At the the study of adsorption in HSE06+D4 (starting from r2SCAN's structures) level, the (0001) surface of Nb4GaC2 (P6_3/mmc) shows an oxygen adsorption energy E_ads at the HSE06-D4 level of -2.818 eV. According to r2SCAN+rVV10, YGe3(010) [Cmcm] grown on ZnPtF6(11-20) [R-3] (remark: this method failed a lab check: work of separation) has a work of interfacial separation of 5.67 J/m2. At the LDA+U level, ScCr2AlO6 (R3) shows a volume of 9.6 Å³ per atom. At the r2SCAN+rVV10 level, Ba2MgGa2As4 (C2/m) shows a principal component of the electric field gradient at the barium site of -3.48 ×10²¹ V/m², a Ba quadrupolar asymmetry parameter η_Q of 0.71, a magnitude of the Ba quadrupole coupling constant of 19.9 MHz, a max. NQR freq. (Ba) of 10.7 MHz, a principal component of the electric field gradient at the magnesium site of 2.76 ×10²¹ V/m² and a Mg quadrupolar asymmetry parameter η_Q of 0.04. According to a hybrid's calculation of manganese's light (HSE06 ΔSCF on r2SCAN+U's structure, scaled to measurement), Ag2ZnCl4 (Fd-3m) (ion: Mn2+) has an emission energy E_em of Mn²⁺ of 2.4 eV. At the HSE06 with spin–orbit coupling level, the junction between gallium nitride and In0.1875Al0.1875Ga0.625N on GaN(0001) (remark: this method failed a lab check: barrier for holes) shows a barrier height for holes going from GaN to In0.1875Al0.1875Ga0.625N of -0.049 eV. At the DFT (r2SCAN) level, La3Rh8In (R3m) shows a ρλ product along the least favorable axis of 20.7 ×10⁻¹⁶ Ω m². At the r2SCAN+U level, MnRhO4 (I4_1md) shows a shear modulus of 98.4 GPa, a Young's modulus of elasticity of 260 GPa, a Poisson's ratio (μ) of 0.32, a theoretical density of 6.23 g/cm^3, a modulus of hydrostatic compression of 240 GPa and a universal anisotropy of 4.9. At the DFT (r2SCAN) level, ZrRu4Sn3 (I4/mmm) shows a stiffness coefficient c11 of 312 GPa, a stiffness coefficient c12 of 151 GPa, a stiffness coefficient c13 of 134 GPa, a stiffness coefficient c33 of 333 GPa, a stiffness coefficient c44 of 79.1 GPa and a stiffness coefficient c66 of 95.9 GPa. According to r2SCAN+U shifted to the HSE06 gap, Li2NiO3 (C2/m) has a photon energy hν at the 1 per micron onset of direct absorption of 3.22 eV, a calculated absorption onset energy minus bandgap of 0.34 eV, a photon energy hν at the 10 per micron onset of direct absorption of 3.28 eV, a direct absorption coefficient at 589 nm of 0.00 per μm and an ideal PCE at 0.5 μm absorber thickness (direct transitions only) of 2.5 %. At the DFT-LDA level, PtSBr2 (P2_1/m) (-1% biaxial strain in the (100) plane) shows a frequency of the lowest Γ-point optical mode (negative values denote imaginary frequencies) of 47.73 cm⁻¹. According to r2SCAN with spin–orbit coupling, Heusler Pd2MnSn has an orbital contribution to the Pd magnetic moment with spins oriented along the a axis of 0.005 μB and an orbital contribution to the Mn magnetic moment with spins oriented along the a axis of 0.007 μB. According to DFT (r2SCAN), Tb2Al3Ge4 (Cmce) has a shortest Al–Ge bond length of 2.50 Å and a shortest Tb–Ge bond length of 3.05 Å. Measurements on unstrained BeS (F-43m) find a band gap of 5.5 eV. According to QSGW, zinc-blende BeS (-2% biaxial strain in the (110) plane) has a calculated E_g of 4.70 eV. According to hybrid DFT (HSE06), BaFeRhO6 (P312) (remark: doubtful) has a magnetization M of 0.11 μ_B/atom. At the DFT (r2SCAN) level, La3B2N3 (P2/m) shows a partial DOS of La 5d states at E_F per eV and La atom of 0.26, a partial DOS of La 4f states at E_F per eV and La atom of 0.051, a partial DOS of B 2p states at E_F per eV and B atom of 0.20 and a partial DOS of N 2p states at E_F per eV and N atom of 0.072.